When CoRuO4 (cobalt ruthenium oxide) [#14] is calculated with r2SCAN+U, the bulk-to-shear modulus ratio is 2.15, the speed of sound (longitudinal) is 7.56 km/s, the transverse elastic wave velocity vt is 4.05 km/s, the Debye velocity is 4.52 km/s, the θD is 620 K and the minimum lattice contribution to the thermal conductivity is 1.8 W/m·K.

When Li2NpSnCl8 (lithium neptunium tin chloride) [#2] is calculated with r2SCAN+rVV10, the electron effective mass at 19° from the a axis is 24 m_e and the electron m* at 17° relative to [1−11] is 32 m_e.

We ran hybrid DFT (HSE06) on AgBiS2 (silver bismuth sulfide) [#166] and found that its computed direct band gap is 1.85 eV and its computed band-gap energy (incl. SOC) is 0.68 eV. Experiment gives AgBiS2 (alloy, Fm-3m) a band gap of 0.98 eV (295 K, UV-Vis-NIR absorption).

We ran DFT (r2SCAN) on MgZn2Sb2 (magnesium zinc antimonide) [#164] and found that its N(EF) is 0.11 per eV per atom.

When the Ru-Ir compound Ru7Ir [#42] is calculated with DFT (r2SCAN), the intrinsic resistivity at 300 K is 7.4 μΩ cm.

We ran r2SCAN+rVV10 on MnSnTe2 (manganese tin telluride) [#166] (remark: without LO-TO splitting) and found that its highest Γ-point phonon frequency is 154 cm^-1.

When the Ir-Zn-Ga compound IrZn4Ga [#15] is calculated with DFT (r2SCAN), the Ir 5d orbital occupancy per atom is 8.5, the iridium 5d band centre (filled states only, Fermi level at zero) is -3.00 eV, the Zn 3d orbital occupancy per atom is 10, the zinc 3d band centre (filled states only, Fermi level at zero) is -7.84 eV, the Ga 4s orbital occupancy per atom is 1.5 and the gallium 4s band centre (filled states only, Fermi level at zero) is -7.43 eV.

When Pt [R-3m] is calculated with DFT (PBEsol), the incompressibility is 285 GPa. Measurements on Pt (Fm-3m) find a bulk modulus of 278.3 GPa (298 K, isothermal).